Computed values

Compound, Space group, Theory, Remark, ΔEf [eV per atom], experiment
orthorhombic PdPt, Cmmm, PET-OMat-S (machine-learned potential), "doubtful: the cells may differ in a second way, such as a distortion that only some of them made, so their differences needn't come from the stated change", -0.01, -
tetragonal OSe4Y5, I4/m, MACE-MPA-0 (machine-learned potential), -, -1.90, -
tetragonal PdZr, P4/nmm, PET-OMat-S (machine-learned potential), -, -0.59, PdZr (Cm): formation enthalpy = -0.6353 eV/atom (high-temperature mixing calorimetry at 1400 K)
trigonal IrLiSe2, P-3m1, r2SCAN+rVV10, -, -0.75, -
rhombohedral Sb2Te3, R-3m, HSE06+D3, -, -0.13, "formation enthalpy = -56.5 kJ/mol (rhombohedral, 298 K)"
La2In2O2Se3S, Pmc21, r2SCAN, -, -1.95, -
Ga2Se2S, Cc, r2SCAN, -, -0.73, -
triclinic C18H26N6O10, P-1, r2SCAN+rVV10, -, -0.42, -
monoclinic IrNbSe4, Cm, r2SCAN+rVV10, -, -0.75, -
tetragonal Pt3Ru, P4/mmm, LDA, doubtful: it includes the strain energy of another functional's geometry, -0.01, -
cementite (Fe3C), Pnma, r2SCAN0, -, 0.24, formation enthalpy = 25.1 kJ/mol (298 K)
MnAu6Al2, C2/m, r2SCAN, -, -0.31, -
rhombohedral BaRh, R-3m, r2SCAN+rVV10, -, -0.18, -
rhombohedral C2Cs2NaO6, R-3m, r2SCAN, -, -1.71, -
BaZrN2, P4/nmm, HSE06, -, -1.38, -
MgNbH4, P4/mmm, r2SCAN, -, -0.24, -